Simulation summary

trigonal CaMg₂Sb₂ (space group P-3m1, trigonal), +1% uniaxial strain along [11-20]
functional: GGA-PBEsol
minimum optical phonon frequency ω_min at the Γ point (imaginary modes negative): 77.16 1/cm
average lattice thermal conductivity at 300 K: 5.034 W m-1 K-1
lattice thermal conductivity perpendicular to the c axis at 300 K: 5.055 W m-1 K-1
lattice thermal conductivity κ_L along c at 300 K: 4.992 W m-1 K-1
average κ_L at 300 K (isotopically pure): 5.091 W m-1 K-1
experimental value: unstrained CaMg2Sb2 (P-3m1): thermal conductivity 4.55 W/(m K) (polycrystal, 295 K, laser flash)

hexagonal InPd (space group P6₃/mmc, hexagonal)
functional: MACE-MPA-0 (machine-learned potential)
minimum optical phonon frequency ω_min at the Γ point (imaginary modes negative): 105.1 1/cm

wurtzite CdTe (space group P63mc)
functional: AM05
minimum optical phonon frequency ω_min at the Γ point (imaginary modes negative): 29.16 1/cm

tetragonal CaNiSn₃ (space group I4mm, tetragonal)
functional: HSE
minimum optical phonon frequency ω_min at the Γ point (imaginary modes negative): 59.55 1/cm

15R-SZn
functional: GGA-PBEsol
minimum optical phonon frequency ω_min at the Γ point (imaginary modes negative): 47.08 1/cm
average lattice thermal conductivity at 300 K: 34.72 W m-1 K-1
lattice thermal conductivity perpendicular to the c axis at 300 K: 35.37 W m-1 K-1
average κ_L at 300 K (isotopically pure): 39.40 W m-1 K-1
experimental value: SZn (phase not stated): thermal conductivity 27 W/(m K) (polycrystal, CVD, multispectral grade); SZn (wurtzite, P63mc): thermal conductivity 27 W/(m K) (in the basal plane)

Na5BrI4 (space group I4/mmm)
functional: GGA-PBEsol
minimum optical phonon frequency ω_min at the Γ point (imaginary modes negative): 25.18 1/cm
mean electronic dielectric constant ε_∞: 3.370
polarization-averaged long-wavelength refractive index: 1.836
birefringence (n_e − n_o): -0.006

rhombohedral AuNSr₂ (space group R-3m, rhombohedral)
functional: PET-MAD-S 1.6 (machine-learned potential)
minimum optical phonon frequency ω_min at the Γ point (imaginary modes negative): 48.20 1/cm

NbVFe (space group Imma)
functional: HSE
minimum optical phonon frequency ω_min at the Γ point (imaginary modes negative): 82.96 1/cm

rhombohedral BiRbSeTe (space group R3m, rhombohedral)
functional: GGA-PBEsol
minimum optical phonon frequency ω_min at the Γ point (imaginary modes negative): 54.84 1/cm

cubic GaLiPdZr (space group F-43m, cubic)
functional: PET-OMAD-S (machine-learned potential)
minimum optical phonon frequency ω_min at the Γ point (imaginary modes negative): 158.9 1/cm
average lattice thermal conductivity at 300 K: 5.819 W m-1 K-1
average κ_L at 300 K (isotopically pure): 6.014 W m-1 K-1

fct FePt, +3% uniaxial strain along [100], other dimensions held
functional: MEAM (force field)
minimum optical phonon frequency ω_min at the Γ point (imaginary modes negative): 165.4 1/cm

tetragonal B₂Co₂Mg (space group I4/mmm, tetragonal)
functional: MACE-MPA-0 (machine-learned potential)
minimum optical phonon frequency ω_min at the Γ point (imaginary modes negative): 203.2 1/cm

rhombohedral Ag₂Cl₆InNa (space group R3, rhombohedral)
functional: r²SCAN+D3(BJ)
minimum optical phonon frequency ω_min at the Γ point (imaginary modes negative): 39.44 1/cm
mean electronic dielectric constant ε_∞: 3.396
polarization-averaged long-wavelength refractive index: 1.843

Hf2ZnAl3 (space group R-3m)
functional: HSE
minimum optical phonon frequency ω_min at the Γ point (imaginary modes negative): 119.9 1/cm

orthorhombic HfO₅Y₂ (space group Cmcm, orthorhombic)
functional: GGA-PBEsol
minimum optical phonon frequency ω_min at the Γ point (imaginary modes negative): 72.76 1/cm
average lattice thermal conductivity at 300 K: 9.398 W m-1 K-1
average κ_L at 300 K (isotopically pure): 9.413 W m-1 K-1

trigonal Al₄In₂N₃Sb₃ (space group P3m1, trigonal)
functional: GGA-PBEsol
minimum optical phonon frequency ω_min at the Γ point (imaginary modes negative): 22.47 1/cm

rhombohedral BiBrCa₂ (space group R-3m, rhombohedral), +2% uniaxial strain along [0001]
functional: SOGGA11
minimum optical phonon frequency ω_min at the Γ point (imaginary modes negative): -36.46 1/cm

Li5InF8 (space group I-4m2)
functional: GGA-PBEsol
minimum optical phonon frequency ω_min at the Γ point (imaginary modes negative): 69.75 1/cm

AgCd2GaTe4 (space group I-42m), +1% biaxial strain in the (001) plane
functional: GGA-PBEsol
minimum optical phonon frequency ω_min at the Γ point (imaginary modes negative): 32.62 1/cm

monoclinic IrSeSn (space group P2₁/c, monoclinic)
functional: SevenNet-0+D3(BJ) (machine-learned potential)
minimum optical phonon frequency ω_min at the Γ point (imaginary modes negative): 48.46 1/cm

LaCo4Al3 (space group R-3m), on the lattice of LaPt4Al3
functional: GGA-PBEsol
minimum optical phonon frequency ω_min at the Γ point (imaginary modes negative): 53.51 1/cm

trigonal N₆Ti₄VZr (space group P3m1, trigonal)
functional: GGA-PBEsol
minimum optical phonon frequency ω_min at the Γ point (imaginary modes negative): 118.5 1/cm

monoclinic AsAuS (space group Cm, monoclinic)
functional: optB88-vdW
minimum optical phonon frequency ω_min at the Γ point (imaginary modes negative): 66.98 1/cm

trigonal Al₃As₂P (space group P3m1, trigonal)
functional: GGA-PBEsol
minimum optical phonon frequency ω_min at the Γ point (imaginary modes negative): 65.37 1/cm
mean electronic dielectric constant ε_∞: 9.145
polarization-averaged long-wavelength refractive index: 3.024
birefringence (n_e − n_o): -0.002